Simulation summary

formula; symmetry; case; functional; atomic volume [Å3/atom]; measured
rhombohedral Hf2Mn3Ni; #166; -; DFT (r2SCAN); 15.5; -
monoclinic Ba2InSbP; #11; P = 0.5 GPa; PET-OMat-S (machine-learned potential); 36.3; -
C5H5BrCuIN2; P21/c; -; r2SCAN+rVV10; 12.7; volume = 13.26 Å³/atom (180 K, diffraction)
trigonal Ga6TeSe2S3; #156; uniaxial strain ε = +1% along [1-100]; BEEF-vdW; 26.6; -
monoclinic Pt3S2Se2Te2; #12; -; DFT-PBEsol; 22.0; -
cubic Co3CdN; #221; -; DFT (r2SCAN); 11.2; volume = 11.34 Å³/atom (diffraction)
Zr2SSeTe2; P3m1; -1% uniaxial strain along [11-20]; rVV10; 27.9; -
ScTiHfN; P-3m1; -; DFT-PBEsol; 15.6; -
SrIrSn2; Cmcm; no spin; r2SCAN+rVV10; 23.9; -
monoclinic Tl2Cr3S6; #12; -; DFT (r2SCAN); 21.3; -
orthorhombic CaMnSnO4; #62; -; r2SCAN+U; 12.6; -
orthorhombic PmUSn3; #51; -; DFT (r2SCAN); 27.7; -